MgLa$_{2}$YO [P4/mmm, No. 123], neutral Y on the La site, 30-atom supercell by GAM → density of states within about 0.4 eV of the Fermi energy 1.167 states/eV per atom
BaGdAgTe2Se [Cmcm] by r2SCAN+rVV10 → average QTAIM atomic volume of Ag 21.5 Å³, average QTAIM atomic volume of Ba 27.7 Å³, average QTAIM atomic volume of Gd 18.3 Å³, average QTAIM atomic volume of Te 41.5 Å³, average QTAIM atomic volume of Se 31.1 Å³
LaYIn2Se4 [P2/m] by r2SCAN+rVV10 → nearest-neighbour bond length d(Y–Se) 2.88 Å, nearest-neighbour bond length d(La–Se) 2.99 Å, nearest-neighbour bond length d(In–Se) 3.23 Å
dehydroxylated pyrophyllite (Al2Si4O11) [P-1], +0.75% biaxial strain in the (001) plane by rVV10 → lowest ω$_{opt}$(Γ) (< 0 if imaginary) 89.76 cm⁻¹
LiAc$_{2}$IrO$_{6}$ [R$\bar{3}$, No. 148] by HSE06 → magnitude of the largest Ir magnetic moment within atomic spheres 0.92 μ_B, magnitude of the largest O magnetic moment within atomic spheres 0.11 μ_B
BiAsTe$_{3}$ [Cm, No. 8] by r2SCAN+D3(BJ) → hole conductivity effective mass (directional harmonic mean) 0.270 m_e
WAlInO6 [P-31c], at 300 K by r2SCAN → phonon thermal conductivity (κ$_{ph}$) 8.6 W/(m K), lattice contribution to thermal conductivity in the isotopically pure limit 8.6 W/(m K), lattice thermal conductivity at a grain size of 100 nm 5.4 W/(m K), phonon thermal diffusivity 3.2 mm²/s, isochoric volumetric heat capacity 2.70 MJ/(m³ K), heat-capacity-weighted anharmonic phonon linewidth as a percentage of frequency 1.7
BeCu$_{2}$PbSe$_{4}$ [I$\bar{4}$2m, No. 121] by r2SCAN → E$_{f}$ -0.4 eV/atom
La$_{3}$Cu$_{2}$Al$_{7}$ [R$\bar{3}$m, No. 166] by r2SCAN → average QTAIM atomic volume of La 23.0 Å³, average QTAIM atomic volume of Cu 21.3 Å³, average QTAIM atomic volume of Al 18.3 Å³
Ba$_{5}$Sb$_{3}$ [P6$_{3}$/mcm, No. 193], (0001) slab, terminated by half a plane of Ba, with Ba$_{3}$Sb$_{3}$ beneath by r2SCAN+rVV10 → change in distance of the outermost Ba atoms from the slab midplane on relaxation -0.10 Å
monoclinic zirconia, defect pair of a F atom occupying an O lattice site and a Mg atom occupying a Zr lattice site by HSE06 → E$_{bind}$ for F$_{\mathrm{O}}$[+] + Mg$_{\mathrm{Zr}}$[2-] -> (F$_{\mathrm{O}}$–Mg$_{\mathrm{Zr}}$)[-] (energy cost of separating the pair) 0.90 eV
NaC$_{2}$O$_{2}$ [P2$_{1}$/c, No. 14] by r2SCAN → electronic band gap at the r2SCAN level without SOC 2.89 eV
Hf$_{2}$TaCo$_{9}$ [R$\bar{3}$m, No. 166], under biaxial strain of +2.25% in the (0001) plane, other dimensions fixed by PET-OMAD-S (machine-learned potential) → energy relative to the unstrained structure 20.46 meV atom⁻¹, average in-plane stress (σ$_{xx}$ + σ$_{yy}$)/2 (tensile > 0) 11.29 GPa
Na3TaSeTe3 [R3m] by HSE06 → calculated VBM–CBM gap 1.4 eV
barium diselenide [C2/c, No. 15] by r2SCAN+rVV10 → V/N 33 A^3/atom; vs experiment: volume = 33.10 Å³/atom (diffraction)
Rb$_{3}$Ga$_{2}$AlTe$_{6}$ [C2/c, No. 15] by r2SCAN+rVV10 → magnetic moment per atom 0.0 Bohr magnetons per atom
Y$_{10}$In$_{3}$Sn$_{3}$ [P$\bar{6}$2m, No. 189], Mössbauer hyperfine parameters of 119Sn by r2SCAN → Sn isomer shift δ (vs. CaSnO$_{3}$ or SnO$_{2}$) 1.79 mm/s, Sn Mössbauer ΔE$_{Q}$ -1.00 mm/s, tin electric field gradient (V$_{zz}$) 12.0 ×10²¹ V/m², asymmetry parameter η of the Sn EFG tensor 0.12
Y$_{3}$PdZn$_{3}$Ge$_{2}$ [P$\bar{6}$2m, No. 189] by r2SCAN → imaginary dielectric function ε$_{2}$ (interband only) at 3 eV 17, imaginary dielectric function ε$_{2}$ (interband only) at 5 eV 8.1
Cr$_{2}$VO$_{6}$ [Pbcn, No. 60] by r2SCAN+U → vanadium electric field gradient (V$_{zz}$) 2.92 ×10²¹ V/m², asymmetry parameter η of the V EFG tensor 0.89, magnitude of the V quadrupole coupling constant 3.67 MHz, V NQR frequency ν$_{NQR}$ (highest line) 0.721 MHz
τ-manganese aluminum by r2SCAN → V/N 14 A^3/atom
Fm-3m Co2MnAl(111) on Fm-3m ThO2(111) by r2SCAN+rVV10 → minimum distance across the interface d$_{min}$ 1.85 Å, interfacial dipole energy 1.30 eV
ordered InAs$_{0.875}$P$_{0.125}$ [F$\bar{4}$3m, No. 216], hole-type charge carriers by r2SCAN + spin-orbit coupling (remark: The undoped crystal's own electrons and holes change the coefficient by 10 μV/K or more up to 10¹⁸ per cm³ at 300 K, up to 10¹⁹ at 600 K and up to 10¹⁹ at 900 K, and the second set's often at heavier doping and lower temperature too. Those values, of which some even have their sign reversed, hang on the gap, and on giving electrons and holes the same relaxation time. r2SCAN usually makes a gap too narrow. HSE06 gives these bands a gap of 0.47 eV) → peak thermoelectric power factor per relaxation time at 300 K for a thermopower magnitude of 100 μV/K or more 5.8 ×10¹⁰ W/(m K² s), peak thermoelectric power factor per relaxation time at 600 K for a thermopower magnitude of 100 μV/K or more 27 ×10¹⁰ W/(m K² s)
LaScZr2P4 [P2/m], 1 + 1 superlattice by r2SCAN → density of states within about 0.4 eV of the Fermi energy 0.374 states/eV per atom
K6InTe4Cl [P63mc] by PBEsol → E$_{f}$ -1.1 eV/atom